Laboratory data

YbAl2Ge2 (P-3m1, 5 atoms per cell, powder, X-ray diffraction) by measurement -> volume of the unit cell 106.9 Å³
Li2CuSn2 (I41/amd, 20 atoms per cell, single crystal, single-crystal X-ray diffraction) by measurement -> volume of the unit cell 380.2 Å³
Ti2SC (P63/mmc, Z = 2, powder, 298 K, synchrotron X-ray diffraction) by measurement -> volume of the unit cell 99.91 Å³
HfSi2 (Cmcm, 12 atoms per cell, X-ray diffraction) by measurement -> volume of the unit cell 195.2 Å³
MnNi6O8 (Fm-3m, 60 atoms per cell, diffraction) by measurement -> volume of the unit cell 575.9 Å³
C7H11ClCuN2O (P-1, 46 atoms per cell, 293 K, diffraction) by measurement -> volume of the unit cell 459.1 Å³
BaZrO3 (cubic perovskite, Pm-3m, Z = 1) by measurement -> volume of the unit cell 73.14 Å³
VB2 (P6/mmm, Z = 1) by measurement -> volume of the unit cell 23.91 Å³
Na (Im-3m, 2 atoms per cell, 5 K, diffraction) by measurement -> volume of the unit cell 75.42 Å³
Y3Fe5O12 (garnet, Ia-3d, Z = 8, 0 K) by measurement -> volume of the unit cell 1896 Å³
PuRu2 (Fd-3m, Z = 8, diffraction) by measurement -> volume of the unit cell 417.2 Å³
Co23Hf6 (Th6Mn23 type, Fm-3m, 116 atoms per cell, 298 K) by measurement -> volume of the unit cell 1522 Å³
PrCuS2 (P21/c, Z = 4, diffraction) by measurement -> volume of the unit cell 321.6 Å³
YbP (Fm-3m, Z = 4, diffraction) by measurement -> volume of the unit cell 171.1 Å³
Pr2Fe17 (R-3m, hexagonal axes, Z = 3, diffraction) by measurement -> volume of the unit cell 795.2 Å³
La11In6Ge4 (I4/mmm, 84 atoms per cell, diffraction) by measurement -> volume of the unit cell 2453 Å³
Si (Ia-3, 16 atoms per cell, diffraction) by measurement -> volume of the unit cell 292.2 Å³
C2H5O2N (P31, Z = 3, 100 K, diffraction) by measurement -> volume of the unit cell 231.2 Å³
C10H2N4O8Pb3 (C2/c, 108 atoms per cell, 273 K, diffraction) by measurement -> volume of the unit cell 1429 Å³
TlErS2 (alpha-NaFeO2 type, R-3m, hexagonal axes, Z = 3) by measurement -> volume of the unit cell 314.5 Å³
TmSb (Fm-3m, 8 atoms per cell, diffraction) by measurement -> volume of the unit cell 225.1 Å³
K2HfBr6 (K2PtCl6 type, Fm-3m, 36 atoms per cell) by measurement -> volume of the unit cell 1184 Å³
VCl3 (R-3, hexagonal axes, Z = 6, diffraction) by measurement -> volume of the unit cell 542.8 Å³
CsPrHgSe3 (Cmcm, 24 atoms per cell, 153 K, diffraction) by measurement -> volume of the unit cell 767.9 Å³